{"compound": "Ru3Rh", "space_group": "P-6m2, No. 187", "method": "DFT-r2SCAN", "lattice parameter a [Å]": 2.706, "lattice parameter c [Å]": 25.64}
{"compound": "BaZn2Sb2", "space_group": "I4/mmm, No. 139", "system": "Si_Sb defect, 1-in-10 replacement", "method": "DFT-r2SCAN", "lattice parameter a [Å]": 4.358, "lattice parameter c [Å]": 14.26, "avg. dopant–NN distance (4 neighbors) [Å]": 2.487, "per-atom volume change ΔV/V0 [%]": -2.248}
{"compound": "Zr4VCr3Ge4", "space_group": "C2/m, No. 12", "method": "DFT-r2SCAN", "remark": "doubtful", "lattice parameter a [Å]": 5.364, "cell length b [Å]": 14.42, "lattice parameter c [Å]": 5.362, "lattice angle β of the conventional cell [°]": 90.79}
{"compound": "NiSO4", "space_group": "Cmcm", "method": "B3LYP", "lattice parameter a [Å]": 5.189, "cell length b [Å]": 7.978, "lattice parameter c [Å]": 6.470, "lab value": "a = 5.155, b = 7.842, c = 6.338 Å (diffraction, on the paper's own axes)"}
{"compound": "BaPd2P4", "space_group": "I4/mmm", "system": "O substituting for P, 1 in 16", "method": "DFT-r2SCAN", "lattice parameter a [Å]": 6.797, "lattice parameter c [Å]": 6.053, "avg. dopant–NN distance (4 neighbors) [Å]": 2.346, "per-atom volume change ΔV/V0 [%]": 0.127}
{"compound": "TmPt2", "space_group": "Fd-3m, No. 227", "method": "PBE0", "lattice parameter a [Å]": 7.589, "lab value": "a = 7.556 Å (MgCu2 type (C15))"}
{"compound": "Pb6SnPTe6", "space_group": "P1, No. 1", "system": "distant pair", "method": "DFT-r2SCAN", "lattice parameter a [Å]": 10.11, "cell length b [Å]": 10.14, "lattice parameter c [Å]": 10.29, "minimum distance between the two phosphorus atoms [Å]": 7.845}
{"compound": "C15 ZrFe2", "method": "DFT (LDA)", "lattice parameter a [Å]": 6.792, "lab value": "a = 7.05 Å (C15)"}
{"compound": "MnP-type cobalt monophosphide", "method": "BEEF-vdW", "lattice parameter a [Å]": 5.085, "cell length b [Å]": 3.268, "lattice parameter c [Å]": 5.557, "lab value": "a = 5.076, b = 3.281, c = 5.599 Å (diffraction, on the paper's own axes)"}
{"compound": "iridium(IV) selenide", "space_group": "Pnma, No. 62", "method": "DFT-PBE", "lattice parameter a [Å]": 21.239, "lattice parameter c [Å]": 6.014, "lab value": "a = 20.94, b = 3.74, c = 5.93 Å (diffraction, on the paper's own axes)"}
{"compound": "Hf3Si2", "space_group": "P4/mbm, No. 127", "method": "LAK", "lattice parameter a [Å]": 7.043, "lattice parameter c [Å]": 3.708, "lab value": "a = 6.988, c = 3.675 Å (X-ray diffraction)"}
{"compound": "Zr5Ge3", "space_group": "Fmmm, No. 69", "system": "Si_Ge defect (9-fold site), 1-in-12 replacement", "method": "DFT-r2SCAN", "lattice parameter a [Å]": 10.03, "cell length b [Å]": 10.03, "lattice parameter c [Å]": 12.54, "avg. dopant–NN distance (9 neighbors) [Å]": 2.763, "per-atom volume change ΔV/V0 [%]": -0.291}
{"compound": "K2NiF4-type Ca2SiO4", "space_group": "I4/mmm", "method": "DFT-HSE06", "lattice parameter a [Å]": 3.567, "lattice parameter c [Å]": 11.62, "mass per unit volume [g cm⁻³]": 3.868, "nearest-neighbor distance averaged over all atoms [Å]": 1.940, "min. Si–1NN distance [Å]": 1.783, "largest Si–ligand distance in the first coordination shell [Å]": 1.801, "lab value": "a = 3.564, c = 11.66 Å (K2NiF4 type, synthesized at 22-26 GPa, powder X-ray diffraction); Ca2SiO4 (form I, monoclinic, P21/c): density 3.27 g/cm³"}
{"compound": "MgHfPtZn", "space_group": "F-43m", "method": "DFT-r2SCAN", "lattice parameter a [Å]": 6.463, "mass per unit volume [g cm⁻³]": 11.40, "nearest-neighbor distance averaged over all atoms [Å]": 2.799}
{"compound": "GaAl2N3", "space_group": "P-3m1, No. 164", "method": "DFT-r2SCAN", "lattice parameter a [Å]": 2.898, "lattice parameter c [Å]": 7.107, "mass per unit volume [g cm⁻³]": 5.322, "nearest-neighbor distance averaged over all atoms [Å]": 2.039, "min. Al–1NN distance [Å]": 2.027, "largest Al–ligand distance in the first coordination shell [Å]": 2.037}
{"compound": "Co6Ga5Ge", "space_group": "Cmmm", "method": "DFT-PBEsol", "lattice parameter a [Å]": 4.020, "cell length b [Å]": 12.07, "lattice parameter c [Å]": 5.691, "mass per unit volume [g cm⁻³]": 9.316, "nearest-neighbor distance averaged over all atoms [Å]": 2.442, "separation of the closest pair of atoms [Å]": 2.429}
{"compound": "Sn2Pb3Si3", "space_group": "Amm2, No. 38", "system": "biaxial ε∥ = -0.75%, (001) plane", "method": "DFT-r2SCAN", "lattice parameter a [Å]": 4.345, "cell length b [Å]": 8.885, "lattice parameter c [Å]": 12.85, "mass per unit volume [g cm⁻³]": 6.314, "nearest-neighbor distance averaged over all atoms [Å]": 2.675, "min. Pb–1NN distance [Å]": 2.648}
{"compound": "SnPtS2Se2", "space_group": "P-3m1, No. 164", "system": "biaxial ε∥ = +2%, (0001) plane", "method": "r2SCAN+D3(BJ)", "lattice parameter a [Å]": 3.760, "lattice parameter c [Å]": 11.10, "mass per unit volume [g cm⁻³]": 6.546, "nearest-neighbor distance averaged over all atoms [Å]": 2.560, "min. Pt–1NN distance [Å]": 2.520, "largest Pt–ligand distance in the first coordination shell [Å]": 2.520}
{"compound": "β-plumbous oxide", "system": "+2% uniaxial strain parallel to [010]", "method": "r2SCAN+rVV10", "lattice parameter a [Å]": 5.911, "cell length b [Å]": 5.612, "lattice parameter c [Å]": 4.696, "mass per unit volume [g cm⁻³]": 9.517, "nearest-neighbor distance averaged over all atoms [Å]": 2.234, "min. O–1NN distance [Å]": 2.234, "lab value": "PbO (Pbcm): a = 5.489, b = 5.891, c = 4.775 Å (diffraction, on the paper's own axes); unstrained PbO (massicot, Pbcm): density 9.641 g/cm³ (300 K, X-ray cell volume)"}
{"compound": "behierite (BTaO4)", "method": "DFT-r2SCAN", "lattice parameter a [Å]": 6.229, "lattice parameter c [Å]": 5.497, "mass per unit volume [g cm⁻³]": 7.965, "nearest-neighbor distance averaged over all atoms [Å]": 1.567, "lab value": "a = 6.213, c = 5.486 Å (diffraction), density 7.86 g/cm³ (behierite)"}
{"compound": "alpha-FeP4", "space_group": "P21/c", "method": "vdW-DF3-opt2", "lattice parameter a [Å]": 4.610, "cell length b [Å]": 13.659, "lattice parameter c [Å]": 6.994, "lattice angle β [°]": 101.55}
{"compound": "Na2LiTaS4", "space_group": "P-42m", "system": "W substituting for Ta, 1 in 4", "method": "DFT-r2SCAN", "lattice parameter a [Å]": 6.864, "lattice parameter c [Å]": 6.063, "avg. dopant–NN distance (4 neighbors) [Å]": 2.246, "per-atom volume change ΔV/V0 [%]": -0.555}
{"compound": "Cd4MnS4Se", "space_group": "I-4, No. 82", "system": "nonmagnetic calculation", "method": "DFT-r2SCAN", "lattice parameter a [Å]": 9.184, "lattice parameter c [Å]": 5.774, "mass per unit volume [g cm⁻³]": 4.854, "nearest-neighbor distance averaged over all atoms [Å]": 2.396}